Crystal, Symmetry, Case, Functional, Remark, Result, experiment
Mo17O47, "P1, no. 1", -, r²SCAN+U, -, average net Bader charge per Mo atom 2.82 e; average net Bader charge per O atom -1.02 e, -
bismuth sulfate (Bi2(SO4)3), "C2/c, no. 15", -, DFT (r2SCAN), -, E above hull 32 meV/atom; E_coh 4.23 eV per atom; crystallographic density Dx 4.01 g/cm³; ΔHf (incl. SOC) -1.367 eV per atom, "Bi2(SO4)3 (phase not stated): density 5.08 g/cm³, formation enthalpy -2544.3 kJ/mol (298 K)"
orthorhombic perovskite scandium aluminate, -, -, PBE0, -, volume 9 Å3/atom, volume 9.30 Å³/atom (diffraction)
AgY2, "I4/mcm, no. 140", -, r²SCAN+SOC, -, formation energy from the elements -0.2 eV per atom, -
AgCu2F8Sr, "I-4, no. 82", -, r²SCAN+U, -, fully spin-polarised energy range at the top of the valence band 0.09 eV; onset of opposite-spin states above the bottom of the conduction band 1.88 eV, -
GaO4ScZn, "Imma, no. 74", 300 K, DFT (r2SCAN), -, wavenumber below which vibrational modes carry 50% of the heat current 67 cm-1; wavenumber below which vibrational modes carry 90% of the heat current 181 cm-1, -
AlGaAs2 (100) (P-4m2) [zincblende (110)]/InP (110) (F-43m), -, -, r²SCAN+rVV10, -, separation work 1.87 J m⁻²; minimum atom–atom separation across the interface 2.37 Å; interfacial dipole step Δ_dip 0.07 eV, -
BiK3Se3, "P213, no. 198", -, r²SCAN+rVV10, -, E above hull 0.0 meV/atom; E_coh 3.04 eV per atom; crystallographic density Dx 4.12 g/cm³; ΔHf (incl. SOC) -1.101 eV per atom, -
AgCuSe4Sn2, "Fmm2, no. 42", -, hybrid DFT (HSE06), -, calculated VBM–CBM gap 0.0 eV, -
C10H14O, "Cmc21, no. 36", -, r²SCAN+rVV10, -, nearest-neighbour C–H distance 1.09 Å; nearest-neighbour C–O distance 1.22 Å, -
ErMnNi4, "F-43m, no. 216", -, DFT (r2SCAN), 4f moments left out, d ln M/d ln V 0.35; bulk modulus (K) 153 GPa, -
InLaO6Te, "P-31c, no. 163", "(0001) surface, outermost layer a half layer of La, subsurface 3 O, from the bulk band edges", DFT (r2SCAN), -, CBM depth below vacuum 1.6 eV, -
MgNiO6Y2, "R-3, no. 148", -, r²SCAN + spin-orbit coupling, -, spin splitting of the valence band 0.00 meV; coefficient α of the SOC-induced valence-band spin splitting 0.00 eV Å; magnitude of the conduction-band spin splitting 0.00 meV; coefficient α of the linear-in-k spin splitting in the conduction band 0.00 eV Å, -
Pt3In, P63/mmc, -, DFT (r2SCAN), -, formation energy from the elements -0.4 eV per atom, -
In2Ti2O7, C2/m, "(110) surface, ending in O over O and In", DFT (r2SCAN), -, surface energy γ 1.1 J m⁻², -
GeNaO5Ta, "C2/c, no. 15", -, DFT (r2SCAN), -, E above hull 0.0 meV/atom; E_coh 5.89 eV per atom; crystallographic density Dx 5.77 g/cm³; ΔHf (incl. SOC) -2.501 eV per atom, -
Br6Cs2MnTl, "Fm-3m, no. 225", -, r²SCAN+U+rVV10, -, formation energy from the elements -1.4 eV per atom, -
H3HfMn3SiTi, "R3m, no. 160", -, DFT (PBEsol), -, crystallographic density Dx 8.08 g/cm³; signed distance to the hull of all other phases (positive above) 39 meV/atom; density of states at the Fermi level 0.47 per eV per atom, -
CoRu3Sc2, "R-3m, no. 166", -, DFT (r2SCAN), "metallic, and in good metals electrons carry most of the heat", "B/G 3.40; vl 5.63 km/s; shear sound velocity 2.59 km/s; average acoustic velocity 2.92 km/s; ΘD 348 K; κL,min 0.97 W m-1 K-1", -
C14H10CdN2O5, "P2/c, no. 13", -, r²SCAN+rVV10, -, linear pressure coefficient of Eg -62.3 meV/GPa; calculated V(dE_g/dV) 0.87 eV; calculated hydrostatic deformation potential of the lowest direct gap (dE/d ln V) 0.87 eV; bulk modulus (K) 13.9 GPa, -
Au2GeMg5, "Pbam, no. 55", -, DFT (r2SCAN), -, real permittivity ε′ at 633 nm -13; absorptive part ε2 of the complex permittivity for 633 nm light 21, -
GeTe5Zr4, "C2/m, no. 12", -, r²SCAN+rVV10, -, DOS at the Fermi level (SOC included) 0.41 per eV per atom, -
P4/mmm TiAlN2(001) [rock salt (100)] on P63/m Si3N4(10-10), -, -, r²SCAN+rVV10, -, closest atomic contact across the interface 1.67 Å; interface dipole (ID) -1.77 eV, -
YInTe2, P3m1, -, r²SCAN+rVV10, -, E above hull 120 meV/atom; E_coh 4.04 eV per atom; crystallographic density Dx 5.12 g/cm³; ΔHf (incl. SOC) -1.033 eV per atom, -
B4DyOs, "Pbam, no. 55", -, DFT (r2SCAN), "metallic, and in good metals electrons carry most of the heat", "B/G 1.26; vl 6.88 km/s; shear sound velocity 4.27 km/s; average acoustic velocity 4.70 km/s; ΘD 646 K; κL,min 1.8 W m-1 K-1", -
Mo6Ta2TiZr, "Amm2, no. 38", -, DFT (LDA), doubtful: it includes the strain energy of another functional's geometry, formation energy from the elements 0.0 eV per atom, -
OsC6N4H8Cl4, "P-1, no. 2", -, r²SCAN+rVV10 shifted to the HSE06 gap, -, calculated absorption edge offset above Eg 0.08 eV; direct absorption onset at α = 10 μm⁻¹ 2.44 eV; direct optical absorption coefficient α at λ = 589 nm 0.00 per μm; ideal PCE at 0.5 μm absorber thickness (direct transitions only) 14.1 %, -
CoDy2Ga8, "P4/mmm, no. 123", -, DFT (r2SCAN), -, hyperbolic window width 0.00 eV; average imaginary part of the interband relative permittivity (800–2500 nm) 37, -
La4Ga4SeS, C2/m, -, r²SCAN+rVV10, -, formation energy from the elements -1.5 eV per atom, -
Ca2Fe(PO4)2·4H2O, P-1, "(100) surface, ending in O over H, from the bulk band edges", hybrid DFT (HSE06), -, CBM depth below vacuum 1.1 eV, -
Au4InSr, "F-43m, no. 216", -, DFT (r2SCAN), -, calculated electronic band gap Eg with SOC included 0.00 eV, -
TiPtZnIn, F-43m, on the lattice of TiNiZnIn, BEEF-vdW, without LO-TO splitting, highest optical phonon frequency at Γ 217 cm-1, -